First-principles data

[r²SCAN+rVV10] amorphous Hf65Pb25Si10 oxide (remark: a learned potential made the glass): cv (harmonic, 500 K) = 0.309 J/(g K), cv (harmonic, 600 K) = 0.319 J/(g K)
[r²SCAN on a learned potential's paths] rock-salt TiN in Fm-3m, N migration by the vacancy mechanism, path: the easiest: migration barrier Em = 3.67 eV
[r²SCANh] Th3P4-type La3Se4: Debye temperature = 205 K; vs observed: Debye temperature 201 K (calorimetric, low-temperature heat capacity)
[r²SCAN+rVV10] Bi2PdSn3Sr3 in No. 189: mean Bader effective charge QB of Sr = 1.37 e, mean Bader effective charge QB of Pd = -0.87 e, mean Bader effective charge QB of Sn = -0.31 e, mean Bader effective charge QB of Bi = -1.16 e
[r²SCAN+rVV10] α-INZr in No. 59: linear strain along a (%) per 1% increase in volume = 0.09, relative change in lattice constant b (%) for a volume expansion of 1% = 0.10, Δc/c (%) per 1% ΔV/V = 0.81
[r²SCAN+rVV10] Cs2KSb2Sc in No. 72: energy offset between the first and second valence bands = 0.38 eV
[DFT (r2SCAN)] In3Rh7 in No. 12: Rh 4d PDOS at EF (states/eV/Rh atom) = 1.19, In 5s PDOS at EF (states/eV/In atom) = 0.14, In 5p PDOS at EF (states/eV/In atom) = 0.17
[DFT (PBEsol)] AlGe4Pr2 in No. 62: E_f = -0.61 eV atom⁻¹
[r²SCAN with HSE06 band edges] MgO5Se2 in No. 60, C_O, Wyckoff position 4c at (0, 0.43, 0.25), growth conditions giving the defect its lowest formation energy (remark: further charges may be stable): ΔEf(q = +2) with the Fermi energy at the VBM = 3.05 eV, ΔEf(q = +1) with the Fermi energy at the VBM = 4.29 eV, ΔEf(q = 0) with the Fermi energy at the VBM = 6.56 eV, ΔEf(q = -1) with the Fermi energy at the VBM = 9.21 eV, ΔEf(q = -2) with the Fermi energy at the VBM = 11.62 eV
[hybrid DFT (HSE06)] delafossite AgInO2, -3% (11-20) biaxial strain, out-of-plane dimension fixed: computed direct band gap = 2.902 eV, energy difference ΔE with respect to the unstrained lattice = 30.96 meV per atom, avg. in-plane stress (+ = tension) = -11.71 GPa; vs observed: unstrained AgInO2 (3-layer polytype, R-3m): smallest direct gap 3.0 eV (powder, diffuse reflectance)
[r²SCAN+rVV10] Br5RhY4 in No. 12: Bader volume averaged over Y sites = 16.7 Å3, Bader volume averaged over Rh sites = 35.9 Å3, Bader volume averaged over Br sites = 37.6 Å3
[r²SCAN+rVV10] R-3m SrSn2As2(0001)/P-6m2 ZrTe(10-11) interface: d_min (film–substrate) = 2.92 Å